Calculations on rock salt HfN (-0.8% uniaxial strain parallel to [110]) with PET-OMat-S (machine-learned potential) yield a lowest zone-center optical phonon frequency (negative if imaginary) of 472.9 cm-1. Calculations on Mg2Si (Fm-3m) (-2.25% biaxial strain in the (001) plane, other dimensions held) with SevenNet-l3i5 (machine-learned potential) yield a lowest zone-center optical phonon frequency (negative if imaginary) of 207.5 cm-1. With GGA-PBEsol, we obtain for ordered Cd0.5Hg0.5Se (P3m1) a lowest zone-center optical phonon frequency (negative if imaginary) of 24.76 cm-1. Calculations on In2GeSnO7 (Cm) with MACE-MPA-0 (machine-learned potential) yield a lowest zone-center optical phonon frequency (negative if imaginary) of 74.72 cm-1. Calculations on Ge2Ga2Te5 (P-3m1) with rVV10 yield a lowest zone-center optical phonon frequency (negative if imaginary) of -58.24 cm-1. In the lab, CdF2 (Fm-3m) shows a thermal conductivity of 4.4 W/(m K) (300 K, steady-state longitudinal heat flow). Calculations on fluorite CdF2 (Fm-3m) with GGA-PBEsol yield a lowest zone-center optical phonon frequency (negative if imaginary) of 223.3 cm-1, an average lattice thermal conductivity at room temperature of 4.159 W m-1 K-1 and an average lattice thermal conductivity of the isotopically pure crystal at room temperature of 4.171 W m-1 K-1. Calculations on TiAgRu2 (I-4m2) with GGA-PBEsol yield a lowest zone-center optical phonon frequency (negative if imaginary) of 59.38 cm-1. Calculations on t-HfO2 (sheared by +1.5% between the [001] and [100] axes) with PET-OMat-S (machine-learned potential) yield a lowest zone-center optical phonon frequency (negative if imaginary) of 54.26 cm-1. With MACE-MPA-0 (machine-learned potential), we obtain for white tin (Sn) a lowest zone-center optical phonon frequency (negative if imaginary) of 47.75 cm-1. With GGA-PBEsol, we obtain for 2H-LiNbS2 (at p = 3 GPa) a lowest zone-center optical phonon frequency (negative if imaginary) of 68.19 cm-1, an average lattice thermal conductivity at room temperature of 17.80 W m-1 K-1, a κ_ph(300 K) perpendicular to the c axis of 23.86 W m-1 K-1, a lattice contribution to the c-axis thermal conductivity at room temperature of 5.673 W m-1 K-1 and an average lattice thermal conductivity of the isotopically pure crystal at room temperature of 18.16 W m-1 K-1. With GGA-PBEsol, we obtain for purple gold (AuAl2) (+0.8% biaxial strain parallel to (110)) a lowest zone-center optical phonon frequency (negative if imaginary) of 223.2 cm-1, an electron-phonon interaction constant lambda of 0.333 and an electron mean free path (EMFP) at room temperature of 18.46 nm. With PET-OMat-S (machine-learned potential), we obtain for AgCuAl2 (P4/mmm) a lowest zone-center optical phonon frequency (negative if imaginary) of 51.90 cm-1. Calculations on TlInSSe (R3m) with GGA-PBE yield a lowest zone-center optical phonon frequency (negative if imaginary) of 42.02 cm-1. Calculations on Al2PbSnO6 (P4/mmm) with SevenNet-l3i5 (machine-learned potential) yield a lowest zone-center optical phonon frequency (negative if imaginary) of -232.0 cm-1. Calculations on CaZn3O4 (P-43m) with SevenNet-l3i5 (machine-learned potential) yield a lowest zone-center optical phonon frequency (negative if imaginary) of 132.7 cm-1. Calculations on RbSe2 (I4/mmm) with MACE-MPA-0 (machine-learned potential) yield a lowest zone-center optical phonon frequency (negative if imaginary) of -32.77 cm-1. Calculations on rock-salt TaC (Fm-3m) (+0.5% biaxial strain in the (001) plane) with SevenNet-l3i5 (machine-learned potential) yield a lowest zone-center optical phonon frequency (negative if imaginary) of 479.9 cm-1. With MACE-MPA-0 (machine-learned potential), we obtain for AgAuSn2 (P-3m1) a lowest zone-center optical phonon frequency (negative if imaginary) of 54.67 cm-1. Calculations on CrC2 (P6_222) with GGA-PBEsol yield a lowest zone-center optical phonon frequency (negative if imaginary) of -474.5 cm-1. Calculations on InBN2 (P-4m2) (-3% biaxial strain parallel to (001)) with GGA-PBEsol yield a lowest zone-center optical phonon frequency (negative if imaginary) of 238.4 cm-1. Calculations on cubic Mg2Sn (+2% biaxial strain parallel to (001)) with r²SCAN yield a lowest zone-center optical phonon frequency (negative if imaginary) of 182.9 cm-1. With EAM (force field), we obtain for CoCuAl2 (Fm-3m) a lowest zone-center optical phonon frequency (negative if imaginary) of 161.3 cm-1. Calculations on HfTiGe2Si2 (F222) with r²SCAN yield a lowest zone-center optical phonon frequency (negative if imaginary) of 120.2 cm-1. Calculations on antifluorite Na2Se (Fm-3m) (at p = 2 GPa) with GGA-PBEsol yield a lowest zone-center optical phonon frequency (negative if imaginary) of 181.4 cm-1, an average lattice thermal conductivity at room temperature of 6.615 W m-1 K-1 and an average lattice thermal conductivity of the isotopically pure crystal at room temperature of 6.710 W m-1 K-1. With GGA-PBE, we obtain for SrCd2As2 (P-3m1) a lowest zone-center optical phonon frequency (negative if imaginary) of 59.07 cm-1. Calculations on ZrCoP (F-43m) with LDA yield a lowest zone-center optical phonon frequency (negative if imaginary) of 269.7 cm-1. With GGA-PBE, we obtain for HfSc3N4 (Pm-3m) (+1.5% uniaxial strain along [001]) a lowest zone-center optical phonon frequency (negative if imaginary) of 180.8 cm-1. Calculations on antifluorite Li2Te (Fm-3m) with GGA-PBEsol yield a lowest zone-center optical phonon frequency (negative if imaginary) of 260.8 cm-1, an average lattice thermal conductivity at room temperature of 8.534 W m-1 K-1 and an average lattice thermal conductivity of the isotopically pure crystal at room temperature of 9.253 W m-1 K-1. With rigid-ion Morse (force field), we obtain for Mg2ZnO3 (P-3m1) (-3% uniaxial strain parallel to [0001]) a lowest zone-center optical phonon frequency (negative if imaginary) of 167.9 cm-1. With SevenNet-0 (machine-learned potential), we obtain for AuCuSn2 (P-3m1) a lowest zone-center optical phonon frequency (negative if imaginary) of 56.93 cm-1. Calculations on TaWMoP3 (P-6) with PET-OMAD-S (machine-learned potential) yield a lowest zone-center optical phonon frequency (negative if imaginary) of 143.3 cm-1. With GGA-PBEsol, we obtain for TlInS2 (I4/mcm) a lowest zone-center optical phonon frequency (negative if imaginary) of 13.07 cm-1.